Simulation summary

C11b Zr₂Pd by DFT-r2SCAN → mean atomic volume 20.0 A^3/atom [experiment: volume 19.87 Å³/atom (diffraction)]
Au₃Sn (space group I4/mmm) by DFT-PBEsol → mean atomic volume 18.7 A^3/atom
NiZnGe (space group Pmmm) by DFT (LDA) → mean atomic volume 14.2 A^3/atom
Cu2GeTeS2 (space group Imm2) by DFT-r2SCAN → mean atomic volume 20.9 A^3/atom
Mg₆ZrBi (space group Amm2) by DFT-r2SCAN → mean atomic volume 23.0 A^3/atom
zincblende MgTe, uniaxial strain ε = -2.4% along [001] by DFT (LDA) → mean atomic volume 32.1 A^3/atom [experiment: unstrained MgTe (P63mc): volume 32.42 Å³/atom (diffraction)]
La₂TaPt₄Si₃ (space group P4̄m2) by vdW-DF3-opt2 → mean atomic volume 18.9 A^3/atom
SrPbSe2 (space group P4/mmm) by r2SCAN-L → mean atomic volume 30.2 A^3/atom
Mg4La (space group I4/m) by DFT-r2SCAN → mean atomic volume 26.3 A^3/atom
LaYTe3 (space group Cmcm) by r2SCAN+rVV10 → mean atomic volume 33.6 A^3/atom
La₆ScIn₂ (space group C2/m) by DFT-r2SCAN → mean atomic volume 33.0 A^3/atom
ZrTiCoIn (space group P4mm) by PET-OMat-S (machine-learned potential) → mean atomic volume 17.7 A^3/atom
Ca₄SbS₂ (space group Cmcm) by r2SCAN+rVV10 → mean atomic volume 27.1 A^3/atom
MgCdS₂ (space group I4̄2d) by GAM → mean atomic volume 24.8 A^3/atom
Sr2SSe (space group P4/mmm) by MS2 → mean atomic volume 29.2 A^3/atom
NaBiSe₂ (space group R3̄m) by DFT-HSE06 → mean atomic volume 26.9 A^3/atom
B1 ZnTe by MACE-MPA-0 (machine-learned potential) → mean atomic volume 23.9 A^3/atom [experiment: ZnTe (F-43m): volume 28.08 Å³/atom (diffraction)]
Sr2CaWO6 (space group P21/c) by DFT-r2SCAN → mean atomic volume 13.9 A^3/atom [experiment: volume 13.84 Å³/atom (293 K, diffraction)]
Sc₆MgB₈N₃ (space group P3̄m1) by DFT-r2SCAN → mean atomic volume 10.4 A^3/atom
SrHf4N6 (space group Cmcm) by DFT-r2SCAN → mean atomic volume 13.1 A^3/atom
Ti₃MoIr₂ (space group Cmmm) by MACE-MPA-0 (machine-learned potential) → mean atomic volume 15.1 A^3/atom
BaCaAs2 (space group P-6m2), +1% uniaxial strain along [1-100] by DFT-PBEsol → mean atomic volume 30.6 A^3/atom
Hf₂Zr₄Ga₃C₃ (space group C2/c) by DFT-r2SCAN → mean atomic volume 16.7 A^3/atom
Pu₂Br₃F (space group C2/m) by r2SCAN+rVV10 → mean atomic volume 29.2 A^3/atom
Os₂NBr₈ (space group C2/m) by rev-vdW-DF2 → mean atomic volume 29.1 A^3/atom
SiP₂O₇ (space group P6₃/m) by DFT-r2SCAN → mean atomic volume 11.6 A^3/atom [experiment: SiP2O7 (P21/c): volume 10.88 Å³/atom (diffraction)]
SrCuS₂ (space group Cmcm) by DFT-PBEsol → mean atomic volume 22.3 A^3/atom
La₃SiN₄F (space group Pnma) by DFT-r2SCAN → mean atomic volume 14.7 A^3/atom
Sr8InGa2 (space group Imm2) by DFT-r2SCAN → mean atomic volume 39.2 A^3/atom
K₂MnU₂S₆ (space group C2/m) by r2SCAN+rVV10 → mean atomic volume 26.9 A^3/atom
LaSc₄ (space group I4/mmm) by PET-OMat-S (machine-learned potential) → mean atomic volume 27.0 A^3/atom
La₄Te₂Se₂HF₃ (space group Cm) by DFT-r2SCAN → mean atomic volume 22.6 A^3/atom